Computed values

Calculations on Sr3Mo2Al3 (space group Cmcm, No. 63) with DFT (r2SCAN) yield a volume per atom of 30 A^3/atom.
With rev-vdW-DF2, we obtain for silicon a volume per atom of 20 A^3/atom. Measurements on it find a volume of 20.02 Å³/atom (298 K, diffraction).
With rev-vdW-DF2, we obtain for Hf3SSe2Te3 (space group P3m1, No. 156) (-1.6% equibiaxial strain in (0001)) a volume per atom of 26 A^3/atom.
Calculations on xenon (space group Im-3m, No. 229) with r2SCAN+rVV10 yield a volume per atom of 59 A^3/atom.
Calculations on Pd2AgSn (space group Fm-3m) with DFT (r2SCAN) yield a volume per atom of 17 A^3/atom.
Calculations on Pb3GeSSe3 (space group Cm, No. 8) with DFT (PBEsol) yield a volume per atom of 26 A^3/atom.
Calculations on Sr2Fe(BO3)2 (space group C2/m, No. 12) with r2SCAN+U yield a volume per atom of 12 A^3/atom.
With MACE-MPA-0+D3(BJ) (machine-learned potential), we obtain for InGaTe2 (space group P3m1, No. 156) a volume per atom of 32 A^3/atom.
With r2SCAN+rVV10, we obtain for Fr2NaGaP2 (space group Ibam, No. 72) a volume per atom of 30 A^3/atom.
Calculations on CuPtNiGa (space group P4/nmm, No. 129) with hybrid DFT (HSE06) yield a volume per atom of 13 A^3/atom.
Calculations on FeCu8 (space group I4/mmm, No. 139) with MACE-MPA-0 (machine-learned potential) (remark: not the ground state) yield a volume per atom of 12 A^3/atom.
Calculations on Fe2PdPt8 (space group C2/m, No. 12) with DFT (r2SCAN) yield a volume per atom of 15 A^3/atom.
With DFT (PBEsol), we obtain for Mg2Ge2SeS2Te3 (space group Cm, No. 8) a volume per atom of 26 A^3/atom.
Calculations on C9H14O2 (space group P2_1, No. 4) with r2SCAN+rVV10 yield a volume per atom of 8 A^3/atom.
With hybrid DFT (HSE06), we obtain for Ba3In2As3P (space group C2) (at 4 GPa) a volume per atom of 29 A^3/atom.
Calculations on Hf7N8 (space group P-1) with DFT (r2SCAN) yield a volume per atom of 12 A^3/atom.
With r2SCAN+rVV10, we obtain for Na3Th2PaTe6 (space group C2/m, No. 12) a volume per atom of 32 A^3/atom.
Calculations on Ce2O2BrCl (space group P4mm, No. 99) with r2SCAN+U yield a volume per atom of 20 A^3/atom.
With DFT (PBEsol), we obtain for Mg2Cd2Hg2S4TeSe (space group Cm, No. 8) ((1,1) superlattice) a volume per atom of 26 A^3/atom.
With DFT (PBEsol), we obtain for InCdGaF6 (space group P312, No. 149) (+3.6% equibiaxial strain in (0001)) a volume per atom of 17 A^3/atom.
With optPBE-vdW, we obtain for TaNbRh4Al6 (space group I4/mmm, No. 139) a volume per atom of 15 A^3/atom.
Calculations on Hf4FeCoP2 (space group Pm, No. 6) with DFT (r2SCAN) yield a volume per atom of 16 A^3/atom.
With DFT (r2SCAN), we obtain for Mn6Co5Ru (space group Immm, No. 71) a volume per atom of 12 A^3/atom.
With vdW-DF2, we obtain for Y4As3N (space group Pm-3m, No. 221) a volume per atom of 24 A^3/atom.
Calculations on Al4AsSb3 (space group P-4m2, No. 115) with PET-OMAD-S (machine-learned potential) yield a volume per atom of 27 A^3/atom.
With SevenNet-0 (machine-learned potential), we obtain for KNaTa2O6 (space group Amm2, No. 38) a volume per atom of 13 A^3/atom.
With r2SCAN+rVV10, we obtain for PdCrSe4 (space group C2/m) a volume per atom of 20 A^3/atom.
With DFT (r2SCAN), we obtain for CoPd8 (space group I4/mmm) a volume per atom of 15 A^3/atom.
With DFT (r2SCAN), we obtain for HfTaGe (space group P4/nmm) a volume per atom of 18 A^3/atom.
With DFT (PBEsol), we obtain for Sn2GePb (space group I-42d) (+1.5% uniaxial strain along [001]) a volume per atom of 33 A^3/atom.
Calculations on GaAlB3N5 (space group R3m, No. 160) (+0.75% equibiaxial strain in (0001)) with DFT (PBEsol) yield a volume per atom of 8 A^3/atom.
Calculations on Cu2SnS3 (space group Cc) with HISS yield a volume per atom of 20 A^3/atom. Measurements on Cu2SnS3 (Cc) find a volume of 20.06 Å³/atom (293 K, diffraction).